Measured properties

[experimental] HoTe (Fm-3m, Z = 4, diffraction): cell volume = 221.3 Å³, or 27.67 Å³ per atom
[experimental] PuOs2 (P63/mmc, Z = 4, X-ray diffraction): cell volume = 214.2 Å³, or 17.85 Å³ per atom
[experimental] NiAs (NiAs type, P63/mmc, 4 atoms per cell): cell volume = 56.77 Å³, or 14.19 Å³ per atom
[experimental] SrCrF6 (R-3m, hexagonal axes, 24 atoms per cell): cell volume = 300.4 Å³, or 12.52 Å³ per atom
[experimental] K2LiInMo3O12 (P21, 38 atoms per cell, 296 K, diffraction): cell volume = 625 Å³, or 16.45 Å³ per atom
[experimental] Ca2SiO4 (α, P63mc, 14 atoms per cell): cell volume = 178.6 Å³, or 12.76 Å³ per atom
[experimental] Nb6I11 (Pccn, Z = 4, diffraction): cell volume = 2345 Å³, or 34.49 Å³ per atom
[experimental] LiB11H12C (Pca21, Z = 4, diffraction): cell volume = 892.3 Å³, or 8.92 Å³ per atom
[experimental] Sb2TeSe2 (hexagonal, R-3m, hexagonal axes, 15 atoms per cell, single crystal, approximate, end of single-phase solid solution range): cell volume = 433.7 Å³, or 28.91 Å³ per atom
[experimental] LuFe4Ge2 (ZrFe4Si2 type, P42/mnm, Z = 2): cell volume = 199.8 Å³, or 14.27 Å³ per atom
[experimental] CsAs (P-62m, 36 atoms per cell, diffraction): cell volume = 1348 Å³, or 37.44 Å³ per atom
[experimental] HfBrN (Pmmn, Z = 2, diffraction): cell volume = 126.7 Å³, or 21.12 Å³ per atom
[experimental] SmPtIn (P-62m, 9 atoms per cell, X-ray diffraction): cell volume = 197.2 Å³, or 21.92 Å³ per atom
[experimental] Nd3S4 (I-43d, Z = 4, diffraction): cell volume = 619.6 Å³, or 22.13 Å³ per atom
[experimental] Mo3Si (A15, Pm-3n, Z = 2): cell volume = 117.5 Å³, or 14.69 Å³ per atom
[experimental] NaH (NaCl type, Fm-3m, 8 atoms per cell): cell volume = 117.4 Å³, or 14.68 Å³ per atom
[experimental] Na2O (Fm-3m, 12 atoms per cell, 295 K): cell volume = 171 Å³, or 14.25 Å³ per atom
[experimental] SrFeO3 (perovskite, Pm-3m, Z = 1, cubic or pseudocubic cell): cell volume = 57.92 Å³, or 11.58 Å³ per atom